{"compound": "trigonal GaB₂N₂P", "space_group": "P3m1", "method": "r²SCAN0", "calculated minimum direct band gap [eV]": 3.084}
{"compound": "tetragonal Ru₂Be₃", "space_group": "P4/mbm", "method": "PBEsol, quasi-harmonic to first order", "direction-averaged linear CTE at 300 K from PBEsol [10⁻⁶/K]": 7.7, "mean linear CTE (300–1000 K, PBEsol) [10⁻⁶/K]": 9.4, "PBEsol Grüneisen parameter γ at 300 K": 1.62, "PBEsol temperature derivative of pressure at constant volume at 300 K [MPa/K]": 5.03}
{"compound": "PtCuBe2", "space_group": "Fm-3m", "method": "r²SCAN with the coupling to phonons", "linear specific heat coefficient at the r2SCAN level [mJ/(mol K²)]": 4.15}
{"compound": "delafossite silver indium oxide", "system": "ε_biax = +1.2% in the (0001) plane", "method": "AM05", "elastic strain energy [meV per atom]": 2.429, "half-trace of the in-plane stress tensor (compression negative) [GPa]": 2.096}
{"compound": "rhombohedral Li₂SrCa₂O₄", "space_group": "R3̄m", "method": "an optimally tuned hybrid with spin-orbit coupling", "calculated energy gap [eV]": 6.36}
{"compound": "trigonal CsInI₂", "space_group": "P3̄m1", "method": "PET-OMAD-S (machine-learned potential)", "Hill shear modulus [GPa]": 4.38, "VRH Young's modulus [GPa]": 11.79, "elastic stiffness constant C11 [GPa]": 14.90, "elastic stiffness constant C12 [GPa]": 10.71, "elastic stiffness constant C13 [GPa]": 11.03, "elastic stiffness constant C33 [GPa]": 19.74}
{"compound": "Hf3TiO8", "space_group": "Amm2", "system": "on the lattice of Hf3ZrO8", "method": "DFT-LDA", "remark": "doubtful", "reciprocal of the direction-averaged inverse hole effective mass [m_e]": 1.510}
{"compound": "cubic TiFeCo₂", "space_group": "Fm3̄m", "method": "DFT (r2SCAN)", "highest magnetic moment on any atom [Bohr magnetons]": 3.17, "net magnetization [T]": 1.35, "spin polarization ratio at the Fermi energy (absolute value) [%]": 56, "E(lowest non-FM order) − E(FM) [meV per magnetic atom]": 168}
{"compound": "LiSc2I6", "space_group": "P-31m", "method": "r²SCAN+rVV10", "volumetric mass density [g/cc]": 4.58, "crystal binding energy relative to isolated atoms [eV per atom]": 3.46}
{"compound": "MgZnO2", "space_group": "Pmc21", "system": "+0.8% uniaxial strain along [100]", "method": "DFT (r2SCAN)", "calculated minimum direct band gap [eV]": 2.665, "experiment": "MgZnO2 (alloy, P63mc): band gap 4.5 eV (film)"}
{"compound": "hexagonal ScRuP", "space_group": "P6̄2m", "method": "DFT (r2SCAN)", "bulk modulus K [GPa]": 186}
{"compound": "monoclinic CaYO₂(NO₂)", "space_group": "Cm", "method": "hybrid DFT (HSE06)", "calculated energy gap [eV]": 3.78}